r2SCAN + SOC predicts that LiPdIO6 (P-31c) has a r2SCAN gap with the coupling of 2.07 eV.

r2SCAN+rVV10 predicts that Tl3CeI7 (#8) has an energy above hull of 74 meV/atom, a cohesive energy of 2.91 eV/atom, a density of 6.09 g/cm³ and a formation energy with spin-orbit coupling of -0.904 eV/atom.

DFT (r2SCAN) predicts that Ce3CuSiS7 (#173) has an electrons per atom (filled shells, Ce 5d) of 1.7, an electrons per atom (filled shells, Ce 4f) of 1.2, a band centre from the valence band top (filled shells, Ce 4f) of -0.24 eV, an electrons per atom (filled shells, Cu 3d) of 9.7, a band centre from the valence band top (filled shells, Cu 3d) of -2.58 eV and an electrons per atom (filled shells, Si 3p) of 2.1.

r2SCAN+D4 predicts that AlSiTe (#166) has a lattice thermal conductivity along a at 300 K by the Boltzmann equation in r2SCAN of 31.81 W/(m K), a lattice thermal conductivity along b at 300 K by the Boltzmann equation in r2SCAN of 31.81 W/(m K), a lattice thermal conductivity along c at 300 K by the Boltzmann equation in r2SCAN of 1.86 W/(m K), a share of the heat-carrying phonons' scattering that is by four-phonon collisions at 300 K by the Boltzmann equation in r2SCAN of 7.9 %, a free path beyond which half of the heat is carried at 300 K by the Boltzmann equation in r2SCAN of 107.1 nm and a mean lattice thermal conductivity with one isotope of each element at 300 K by the Boltzmann equation in r2SCAN of 24.36 W/(m K).

r2SCAN+D3(BJ) predicts that 2H-tungsten disulfide (#194) (uniaxial strain ε = +0.75% along [11-20]) (remark: without LO-TO splitting) has a top optical phonon of 442 cm-1. As measured, unstrained WS2 (P63/mmc) has a highest zone-centre phonon of 438.3 cm⁻¹ (powder, 300 K, infrared reflectance).

DFT (r2SCAN) predicts that LaAgSi2 (P21/m) has a permittivity at 633 nm (ε1) of 4.4 and a permittivity at 633 nm (ε2) of 23.

r2SCAN with HSE06 band edges predicts that O vacancy in BaSr2O3 (Immm) (site 2d at 0.5 0 0.5) (remark: further charges may be stable) has a unpaired electrons (charge +2) of 0.00 and a unpaired electrons (charge +1) of 1.

DFT (r2SCAN) gives Mn5Se8 (#164) (remark: metallic, and in good metals electrons carry most of the heat) a bulk over shear modulus of 1.60, a longitudinal sound speed of 3.62 km/s, a transverse sound speed of 2.11 km/s, a mean sound speed of 2.34 km/s, a Debye temperature of 250 K and a minimum lattice thermal conductivity of 0.56 W/(m K).

DFT (r2SCAN) gives neodymium tantalate (NdTaO4) (#15) a nearest neighbours (Ta–O) of 1.86 Å and a nearest neighbours (Nd–O) of 2.39 Å.

DFT (r2SCAN) gives CrNi2Si3 (#26) a field gradient Vzz (Cr) of -1.70 ×10²¹ V/m², a field gradient's asymmetry (Cr) of 0.26, a quadrupole coupling size (Cr) of 6.18 MHz and a highest NQR line (Cr) of 3.13 MHz.

r2SCAN+U gives FeSc(AsO4)2 (#119) a Neel temperature of 42 K, a mean field temperature of 77 K, a Curie Weiss temperature of -72 K, a magnon bandwidth of 8.1 meV, a fastest magnon speed of 5.5 km/s and a slowest magnon speed of 0.94 km/s.

r2SCAN+rVV10 shifted to the HSE06 gap gives TlCdTeBr (#156) a refractive index at 589 nm (across c) of 2.90 and a refractive index at 589 nm (along c) of 2.62.

BLYP predicts that Ga4BPAs4 (#44) (biaxial ε_∥ = -1%, (100) plane) has a volume of 22 Å³/atom.

DFT (r2SCAN) gives Ca3GaN (#221) a shear modulus of 40.4 GPa, a Young's modulus of 97.3 GPa, a Poisson ratio of 0.20, a density of 2.96 g/cm³, a hydrostatic bulk modulus of 54.8 GPa and a universal anisotropy index of 0.03.

DFT (r2SCAN) gives La6O5N (#12) an absorption of a small sphere in water (400 to 700 nm) of 57 μm²/μm³ and an absorption of a small sphere in water (700 to 1350 nm) of 4.3 μm²/μm³.

DFT (r2SCAN) predicts that RbCaFe4As4 (#123) has a mean Bader charge (Rb) of 0.78 e, a mean Bader charge (Ca) of 1.47 e, a mean Bader charge (Fe) of 0.52 e and a mean Bader charge (As) of -1.08 e.

r2SCAN0 predicts that magnesium tantalate (MgTa2O6) (#136) (remark: of the electrons alone, at long wavelengths) has a refractive index of 2.04 and a birefringence of 0.0874. In experiments on MgTa2O6 (P42/mnm), the refractive index is 2.07 (in the basal plane, direct focusing in a polarizing microscope).

MS-B86bl gives MgFeIrSn (#216) a density of states within about 0.2 eV of the Fermi level of 1.133 states/eV per atom, a mean Fermi velocity of 2.904 10⁵ m/s, a spin polarisation near the Fermi level of -56.28 % and a largest spin moment on one atom of 2.159 μB.

r2SCAN+D3 predicts that amorphous As39Ga9Se30.2Te21.8 (remark: a learned potential made the glass) has a formation energy of -0.071 eV/atom.

r2SCAN + SOC predicts that electrons in RbNbB2O6 (Pmn21) has a Seebeck coefficient at 300 K (doping 1e+18 per cm³) of -534 μV/K, a Seebeck coefficient at 300 K (doping 1e+19 per cm³) of -339 μV/K, a Seebeck coefficient at 300 K (doping 1e+20 per cm³) of -166 μV/K and a Seebeck coefficient at 300 K (doping 1e+21 per cm³) of -63 μV/K.

DFT (r2SCAN) gives Sc3HfPd4 (#166) a permittivity at 633 nm (ε1) of -5.2 and a permittivity at 633 nm (ε2) of 6.4.

r2SCAN+rVV10 gives bismuth sulfide (Bi2S3) (#12) a mean Bader charge (Bi) of 1.32 e and a mean Bader charge (S) of -0.88 e.

r2SCAN+rVV10 predicts that HoPSeS3 (#2) (remark: 4f levels left out) has an energy above hull of 7 meV/atom and a density of 4.23 g/cm³.

DFT (r2SCAN) predicts that Ca2PtIn6 (#164) has a permittivity at 633 nm (ε1) of -13 and a permittivity at 633 nm (ε2) of 15.

r2SCAN+rVV10 gives L12 HfIr3(111) with a cubic Laves phase YPt2(111) overlayer a work of separation of 4.25 J/m², a shortest distance across of 2.60 Å and a contact potential of -1.20 eV.

r2SCAN+rVV10 gives Ba3Sr2Ir (#15) a net spin moment (with spin-orbit coupling) of 0.26 μB per formula unit.

r2SCAN+rVV10 gives LaPmO2Br2 (#99) an electron mass (in the ab plane) of 0.61 m_e and an electron mass (along c) of 1.8 m_e.

rigid-ion Morse (force field) predicts that titanium orthosilicate (TiSiO4) (#65) (+4.5% shear deformation between [010] and [001]) has an energy relative to the unstrained cell of 3.712 meV/atom and a shear stress of 2.951 GPa.

r2SCAN shifted to the HSE06 gap predicts that Cd(BF4)F (#15) has a refractive index at 589 nm (along b) of 1.38, a refractive index at 589 nm (perpendicular to the bc plane) of 1.38 and a refractive index at 589 nm (along c) of 1.41.

DFT-PBEsol predicts that a (100) thin film of Mg2LaSnGe (approximately 9 Å thick, with Cd on the outermost Mg sites) has a mean distance to the nearest neighbour of 2.803 Å, a height between the outermost atoms of 7.777 Å and a distance from a replaced site to the nearest atom of the rest of the film of 2.659 Å.

DFT (r2SCAN) predicts that Hf2Co2In (#127) has an energy of formation of -0.3 eV/atom.

r2SCAN+D3(BJ) gives a neutral S vacancy (site 6 of 7) in NbW3S7Se (Cm) (24-atom cell) a mean outward shift of the defect site's first shell of neighbours of -0.076 Å and a largest shift of a host atom of 0.097 Å.